DFT results

With hybrid DFT (HSE06), we obtain for Li6Fe2O7 in P-1 a theoretical electronic band gap of 2.6 eV.

With hybrid DFT (HSE06), we obtain for Sn3(PO4)F3 in R3 a theoretical electronic band gap of 4.9 eV. In the lab, it shows an optical gap of 4.31 eV (at room temperature, by diffuse reflectance, on a powder).

With r2SCAN+rVV10, we obtain for Cs2BaBr4 in I-42d a theoretical electronic band gap of 4.9 eV.

With DFT (r2SCAN), we obtain for trigonal Sr3Cu2Cd2As4 in P-3m1, No. 164 a theoretical electronic band gap of 0.5 eV.

With DFT (PBEsol), we obtain for Mg3La3Sc3Cd2In in Imm2 a theoretical electronic band gap of 0.0 eV.

With BLYP, we obtain for Li3SbS4 in I-42m a theoretical electronic band gap of 1.7 eV.

Calculations on tetragonal Ba3BN3 in P4/mmm, No. 123 with hybrid DFT (HSE06) yield a theoretical electronic band gap of 1.4 eV.

Calculations on monoclinic scandium vanadate (ScVO4) in P2/c, No. 13 (uniaxial strain ε = -1.6% along [010]) with hybrid DFT (HSE06) yield a theoretical electronic band gap of 3.4 eV. Experimentally, unstrained ScVO4 (I41/amd) has an optical gap of 3.49 eV (77 K, lowest band of the luminescence excitation spectrum).